Simulation summary

MnNbO3 in P-1 was studied in r²SCAN+U, where its maximum phonon frequency equals 718 cm⁻¹, its zone-center wavenumber ν_LO of the highest longitudinal mode equals 702 cm⁻¹, its first moment of the normalized phonon density of states equals 340 cm⁻¹, its Θ_D from the first moment of the phonon DOS equals 652 K, its max. phononic bandgap width equals 0 cm⁻¹ and its energy of zero-point lattice vibrations equals 63.2 meV per atom. Within r²SCAN+rVV10, As4 Cd1 Ge1 In2 in I4̄2m, #121 (remark: may be too low, without LO-TO splitting) is found to have a maximum phonon frequency of 266 cm⁻¹. Within r²SCAN, Lu1 O24 Y15 in C2, #5 is found to have a maximum phonon frequency of 621 cm⁻¹, a zone-center wavenumber ν_LO of the highest longitudinal mode of 621 cm⁻¹, a first moment of the normalized phonon density of states of 320 cm⁻¹, a Θ_D from the first moment of the phonon DOS of 614 K, a max. phononic bandgap width of 30 cm⁻¹ and an energy of zero-point lattice vibrations of 59.5 meV per atom. Within r²SCAN+U, melilite-type Sr₂CoGe₂O₇ is found to have a maximum phonon frequency of 861 cm⁻¹, a zone-center wavenumber ν_LO of the highest longitudinal mode of 861 cm⁻¹, a first moment of the normalized phonon density of states of 342 cm⁻¹, a Θ_D from the first moment of the phonon DOS of 656 K, a max. phononic bandgap width of 142 cm⁻¹ and an energy of zero-point lattice vibrations of 63.6 meV per atom. Ir2 Te4 Zn1 in Fd3̄m, #227 was studied in r²SCAN+rVV10, where its maximum phonon frequency equals 209 cm⁻¹, its first moment of the normalized phonon density of states equals 144 cm⁻¹, its Θ_D from the first moment of the phonon DOS equals 277 K, its max. phononic bandgap width equals 0 cm⁻¹, its energy of zero-point lattice vibrations equals 26.8 meV per atom and its c_V(298 K) equals 0.174 J/g·K. Ag1 Cr1 F4 O1 in P1̄, #2 was studied in r²SCAN+U (remark: may be too low, without LO-TO splitting), where its maximum phonon frequency equals 538 cm⁻¹. Within r²SCAN, MgCd2S3 in Imm2 is found to have a maximum phonon frequency of 376 cm⁻¹, a zone-center wavenumber ν_LO of the highest longitudinal mode of 376 cm⁻¹, a first moment of the normalized phonon density of states of 198 cm⁻¹, a Θ_D from the first moment of the phonon DOS of 381 K, a max. phononic bandgap width of 28 cm⁻¹ and an energy of zero-point lattice vibrations of 36.9 meV per atom. Sr2TiRuO6 in I4/m was studied in r²SCAN (remark: may be too low, without LO-TO splitting), where its maximum phonon frequency equals 805 cm⁻¹. Experiment gives La3Pd4Ge4 (Immm) a Debye temperature of 256 K (U3Ni4Si4-type, calorimetric, thermal relaxation calorimetry). Within r²SCAN, La3Pd4Ge4 in Immm is found to have a maximum phonon frequency of 229 cm⁻¹, a first moment of the normalized phonon density of states of 120 cm⁻¹, a Θ_D from the first moment of the phonon DOS of 231 K, a max. phononic bandgap width of 12 cm⁻¹, an energy of zero-point lattice vibrations of 22.4 meV per atom and a c_V(298 K) of 0.234 J/g·K. Within r²SCAN+U, As2 Ni1 O6 in P3̄1m, #162 is found to have a maximum phonon frequency of 788 cm⁻¹, a zone-center wavenumber ν_LO of the highest longitudinal mode of 764 cm⁻¹, a first moment of the normalized phonon density of states of 450 cm⁻¹, a Θ_D from the first moment of the phonon DOS of 863 K, a max. phononic bandgap width of 0 cm⁻¹ and an energy of zero-point lattice vibrations of 83.7 meV per atom. K2 O7 Pu2 in C2/c, #15 was studied in r²SCAN, where its maximum phonon frequency equals 818 cm⁻¹, its zone-center wavenumber ν_LO of the highest longitudinal mode equals 817 cm⁻¹, its first moment of the normalized phonon density of states equals 278 cm⁻¹, its Θ_D from the first moment of the phonon DOS equals 533 K, its max. phononic bandgap width equals 39 cm⁻¹ and its energy of zero-point lattice vibrations equals 51.7 meV per atom. Within r²SCAN, Lu7 O12 Y1 in I2₁2₁2₁, #24 is found to have a maximum phonon frequency of 625 cm⁻¹, a zone-center wavenumber ν_LO of the highest longitudinal mode of 618 cm⁻¹, a first moment of the normalized phonon density of states of 314 cm⁻¹, a Θ_D from the first moment of the phonon DOS of 602 K, a max. phononic bandgap width of 39 cm⁻¹ and an energy of zero-point lattice vibrations of 58.4 meV per atom. Within r²SCAN+U, Ag1 Cr1 F6 in P1̄, #2 is found to have a maximum phonon frequency of 722 cm⁻¹, a zone-center wavenumber ν_LO of the highest longitudinal mode of 722 cm⁻¹, a first moment of the normalized phonon density of states of 294 cm⁻¹, a Θ_D from the first moment of the phonon DOS of 563 K, a max. phononic bandgap width of 26 cm⁻¹ and an energy of zero-point lattice vibrations of 54.6 meV per atom. ordered CrSe₀.₅S₁.₅ in P3m1, #156 was studied in r²SCAN+rVV10 (remark: may be too low, without LO-TO splitting), where its maximum phonon frequency equals 445 cm⁻¹. Ca1 Ge1 Mg1 in Pnma, #62 was studied in r²SCAN (remark: may be too low, without LO-TO splitting), where its maximum phonon frequency equals 289 cm⁻¹. NiCu in P63/mmc was studied in r²SCAN, where its maximum phonon frequency equals 290 cm⁻¹, its first moment of the normalized phonon density of states equals 194 cm⁻¹, its Θ_D from the first moment of the phonon DOS equals 371 K, its max. phononic bandgap width equals 0 cm⁻¹, its energy of zero-point lattice vibrations equals 36.0 meV per atom and its c_V(298 K) equals 0.378 J/g·K.